Computed values

- CuAuSe3S [P21/m]: r²SCAN elastic constant (C46) 5.3 GPa
- Ni2Cr2Ge2O9 [P-3c1], (0001) surface plane: r²SCAN surface energy 1.6 J/m2
- IrPTe [Pbca]: HSE06 + spin-orbit coupling undoped Seebeck coefficient (a, 900 K) 95 μV/K, undoped Seebeck coefficient (b, 900 K) 16 μV/K, undoped Seebeck coefficient (c, 900 K) -284 μV/K
- Sn5Sb2 [R-3m]: rev-vdW-DF2 volume 29 Å³/atom
- CsTlZnI4 [P21/m]: r2SCAN+rVV10 field gradient Vzz (Zn) 0.50 ×10²¹ V/m², field gradient's asymmetry (Zn) 0.59, quadrupole coupling size (Zn) 1.48 MHz, highest NQR line (Zn) 0.418 MHz
- C16H28N2O5S [P1]: r2SCAN+rVV10 electron mass (at 3° from [1−1−1]) 2.8 m_e, electron mass (at 27° from [111]) 8.9 m_e, electron mass (at 8° from [01−1]) 26 m_e
- AlSb(001)/Hf interface: r2SCAN with HSE06 band edges (remark: this method failed a lab check: a barrier's change between two contacts on one III–V crystal; this method failed a lab check: a barrier's change between two nitrides or other such compounds on Si or Ge) electron barrier 0.93 eV, hole barrier 0.64 eV
- Pd5Sn2 [Cccm]: r²SCAN interband ε2 (3 eV) 9.8, interband ε2 (5 eV) 5.9
- Ta2PdSe4S2 [C2/m]: r2SCAN+rVV10 colour CIELAB (L*) 66, colour CIELAB (a*) 1, colour CIELAB (b*) -2, colour CIELAB (C*) 2
- La8IrPt3Te4 [R-3m]: r2SCAN+rVV10 electrons per atom (filled shells, Pt 5d) 8.9, band centre from the Fermi level (filled shells, Pt 5d) -3.64 eV, electrons per atom (filled shells, Te 5s) 1.6, band centre from the Fermi level (filled shells, Te 5s) -11.40 eV, electrons per atom (filled shells, Te 5p) 4.5, band centre from the Fermi level (filled shells, Te 5p) -3.04 eV
- La2Pd4CuSi3 [P-4m2]: r²SCAN permittivity at 633 nm (ε1) -2.3, permittivity at 633 nm (ε2) 11
- AgMg2InSe4 [I-42m]: r2SCAN and r2SCAN+rVV10 (remark: signs depend on the cell's orientation) Pockels coefficient (r63) 2.36 pm/V, Pockels coefficient (r41) 1.94 pm/V
- Cu3AsSe2S2 [Fmm2], n-type conduction: r2SCAN + spin-orbit coupling (remark: The undoped crystal's own electrons and holes change the coefficient by 10 μV/K or more up to 10²⁰ per cm³ at 300 K, up to 10²¹ at 600 K and up to 10²¹ at 900 K, and the second set's often at heavier doping and lower temperature too. Those values, of which some even have their sign reversed, hang on the overlap, and on giving electrons and holes the same relaxation time. r2SCAN can close a real gap) Seebeck coefficient at 600 K (doping 1e+18 per cm³) 44 μV/K, Seebeck coefficient at 600 K (doping 1e+19 per cm³) 44 μV/K, Seebeck coefficient at 600 K (doping 1e+20 per cm³) 38 μV/K, Seebeck coefficient at 600 K (doping 1e+21 per cm³) -29 μV/K
- CaLaNiFeO6 [Pc]: r2SCAN+U bulk modulus 165 GPa
- ScZrSnC [P-6m2]: BEEF-vdW density of states within about 0.2 eV of the Fermi level 0.344 states/eV per atom
- Pt2Ag7Au2 [C2/m]: r²SCAN permittivity at 633 nm (ε1) -8.6, permittivity at 633 nm (ε2) 15
- ScMgZrZn [P4mm]: r²SCAN permittivity at 633 nm (ε1) -3.7, permittivity at 633 nm (ε2) 22
- C20H16N2O8 [P-1]: r2SCAN+rVV10 elastic constant (C44) 8.9 GPa, elastic constant (C55) 7.0 GPa, elastic constant (C66) 10.4 GPa, elastic constant (C14) 0.6 GPa, elastic constant (C15) 1.2 GPa, elastic constant (C16) -3.1 GPa
- Ca2ScRh4As3 [P-4m2], (1 0 0) surface plane, CaRh2As2-terminated, with CaScRh2As beneath and, on the other side, CaScRh2As-terminated, with CaRh2As2 beneath: r²SCAN mean surface energy 1.20 J/m², mean tensile surface stress averaged over directions 0.3 N/m
- K2ZnF4 (potassium tetrafluorozincate) [I4/mmm], (1 0 0) surface plane, 10.2 Å film: HISS theoretical band gap 7.0 eV
- Cu2PuBr8 [C2/m]: r2SCAN+U+rVV10 energy above hull 77 meV/atom, density 4.88 g/cm³
- Mn2GeO4 (manganese orthogermanate) [Pnma], (1 0 0) surface plane, Mn-terminated, with 2 O beneath: r2SCAN+U outer atoms move out from slab middle (Mn) -0.36 Å
- La2ScAlO6 [R-3]: G0W0+BSE (remark: doubtful) binding energy of the lowest direct exciton 0.585 eV, energy of the lowest bright exciton 6.725 eV, onset of strong absorption (10 per μm) 6.590 eV, reflectance at 589 nm 12.26 %, refractive index at 589 nm 2.078
- BaTiF6(11-20) covered by MgB2(10-11): r2SCAN+rVV10 (remark: this method failed a lab check: work of separation) work of separation 0.62 J/m²
- LaPtZn3 [Cmcm]: r²SCAN nearest neighbours (Pt–Zn) 2.50 Å, nearest neighbours (Zn–Zn) 2.55 Å, nearest neighbours (La–Pt) 3.02 Å
- RuGa2 [Fddd]: r²SCAN (remark: may be too low, without LO-TO splitting) highest phonon frequency 292 cm-1
- Ag2MgGeS4 [I-4], vacancy on the magnesium sublattice, in the growth that favours it most: r2SCAN with HSE06 band edges (remark: further charges may be stable) formation energy with Fermi level at valence band top (charge +4) 1.83 eV, formation energy with Fermi level at valence band top (charge +3) 1.46 eV, formation energy with Fermi level at valence band top (charge +2) 0.87 eV, formation energy with Fermi level at valence band top (charge +1) 1.50 eV, formation energy with Fermi level at valence band top (charge 0) 1.62 eV, formation energy with Fermi level at valence band top (charge -2) 3.49 eV
- MgSc4PdCu2 [R-3m]: r²SCAN lattice constant a 4.705 Å, lattice constant c 23.23 Å, density 4.894 g/cm³, mean distance to the nearest neighbour 2.796 Å, shortest distance between two atoms 2.728 Å
- tetragonal diiron boride [I4/mcm]: MACE-MPA-0 (machine-learned potential) volume 9 Å³/atom [experiment: volume = 9.24 Å³/atom (diffraction)]
- SrYCuS3 [P21/m]: r²SCAN field gradient Vzz (Cu) 1.16 ×10²¹ V/m², field gradient's asymmetry (Cu) 0.30, quadrupole coupling size (Cu) 6.17 MHz, highest NQR line (Cu) 3.13 MHz
- Ca6Ni2PdIn3 [Cmmm]: PET-OMat-S (machine-learned potential) (remark: doubtful: it relaxed to a cell whose proportions differ from the given one's by over 8%) formation energy -0.3 eV/atom
- Pd8SnTe2 [C2/m]: r²SCAN states at Fermi level with spin-orbit coupling 0.36 per eV per atom